Computed values

[r2SCAN shifted to the HSE06 gap] Li2PrCoH8 (space group P-3m1) (remark: 4f levels left out): computed absorption edge offset above Eg = 0.76 eV, direct absorption edge (α = 10 μm⁻¹) = 3.07 eV, direct absorption coefficient at 589 nm = 0.00 per μm, theoretical maximum power conversion efficiency of a 0.5 μm thick solar cell from direct absorption = 3.9 %
[HSEsol+SOC] AuCu2Sn (space group P3m1): computed energy band gap = 0.00 eV
[r2SCAN] NiRhZnIn (space group Pmmm): B0 = 165 GPa
[r2SCAN] Mn2CoIr (space group I-4m2): worst-axis resistivity scaling figure of merit ρ0 × λ = 12.6 ×10⁻¹⁶ Ω m², current spin polarization = 23 %
[HSE06] Sr2V3O8 (space group C2/m), (100) surface, ending in Sr over 4 O, from the bulk band edges (remark: The ionisation energy lies outside the usual range, so it may be wrong): surface electron affinity = 0.04 eV
[r2SCAN] Co2Cu2NiAg (space group Amm2), 1 + 1 superlattice (remark: doubtful: it relaxed to a cell whose proportions differ from the given one's by over 8%): density of states within about 0.4 eV of the Fermi energy = 0.658 states/eV per atom, spin polarization P close to the Fermi level = -56.61 %, largest single-site spin moment (m_max) = 1.946 Bohr magnetons
[PET-OMAD-S (machine-learned potential)] TaRu (space group P4/nmm): volume per atom = 15.7 A^3/atom [observed: TaRu (P4/mmm): volume = 15.96 Å³/atom (diffraction)]
[DD-PBE0] C8H32B6CrO2 (space group P21/c), at 4.5 GPa (remark: not the ground state; doubtful: the run may have ended in a false, metastable or unconverged electronic or spin state): computed energy band gap = 4.81 eV
[r2SCAN + SOC] C7H9N2NaO6 (space group P-1), p-type transport (remark: The undoped crystal's own electrons and holes change the coefficient by 10 μV/K or more up to 10¹⁸ per cm³ at 900 K, and the second set's often at heavier doping and lower temperature too. Those values hang on the gap, and on giving electrons and holes the same relaxation time. r2SCAN usually makes a gap too narrow. HSE06 gives these bands a gap of 2.17 eV; The holes are so heavy that they may hop rather than move in bands, which the calculation assumes): thermopower S with 1e+18 carriers/cm³ at 300 K = 705 μV K⁻¹, thermopower S with 1e+19 carriers/cm³ at 300 K = 507 μV K⁻¹, thermopower S with 1e+20 carriers/cm³ at 300 K = 307 μV K⁻¹, thermopower S with 1e+21 carriers/cm³ at 300 K = 100 μV K⁻¹
[r2SCAN+rVV10] film of lanthanum gallate (100) (Pnma) on barium peroxide (001) (I4/mmm): W_sep = 0.79 J/m^2, minimum distance across the interface d_min = 2.44 Å, interface dipole potential = 1.05 eV
[r2SCAN shifted to the HSE06 gap + SOC] CsZn2SbBr8 (space group R-3): n⊥c (λ = 589 nm) = 2.19, index of refraction for c-polarized light (589 nm) = 2.20
[r2SCAN] PbY3O6 (space group R-3): 6s orbital population per Pb atom (occupied states) = 1.4, occupied Pb 6s band center relative to the valence band maximum = -6.29 eV, 6p orbital population per Pb atom (occupied states) = 0.9, occupied Pb 6p band center relative to the valence band maximum = -3.82 eV, 4d orbital population per Y atom (occupied states) = 1.2, occupied Y 4d band center relative to the valence band maximum = -3.14 eV
[r2SCAN] Cu2NbO4F (space group P21/c): ρ_calc = 5.59 g/cc, energy relative to the most stable decomposition products = 116 meV atom⁻¹, cohesive energy per atom = 5.13 eV atom⁻¹
[r2SCAN] LaPd2F11 (space group I4/mcm): Vzz at the La nucleus = 6.77 ×10²¹ V/m², asymmetry parameter η of the La EFG tensor = 0.00, modulus of the lanthanum nuclear quadrupole coupling e²Qq/h = 33.7 MHz, highest NQR transition frequency for La = 7.22 MHz
[r2SCAN] LaHfIn6 (space group P4/mmm): Vzz at the La nucleus = 4.95 ×10²¹ V/m², asymmetry parameter η of the La EFG tensor = 0.00, modulus of the lanthanum nuclear quadrupole coupling e²Qq/h = 24.6 MHz, highest NQR transition frequency for La = 5.28 MHz, Vzz at the Hf nucleus = -10.0 ×10²¹ V/m², asymmetry parameter η of the Hf EFG tensor = 0.00
[HSE06 + SOC] GeP3 (space group R-3m), p-type transport: thermopower S with 1e+18 carriers/cm³ at 600 K = 5 μV K⁻¹, thermopower S with 1e+19 carriers/cm³ at 600 K = 5 μV K⁻¹, thermopower S with 1e+20 carriers/cm³ at 600 K = 5 μV K⁻¹, thermopower S with 1e+21 carriers/cm³ at 600 K = 4 μV K⁻¹